DFT results

Experimentally, Li2In2SiS6 (Cc) has an optical gap of 3.61 eV (at an unstated temperature). G0W0@PBE predicts that Li2In2SiS6 (Cc, no. 9) (at the r²SCAN equilibrium geometry) has a computed smallest direct band-gap energy Eg,dir of 3.62 eV. r2SCAN with hybrid band edges gives a film of amorphous Hf0.6La0.4O1.54N0.17 on gallium nitride (remark: a learned potential made the glass; this method failed a lab check: barrier for electrons) a conduction-band edge of the insulator above that of the semiconductor of 1.654 eV.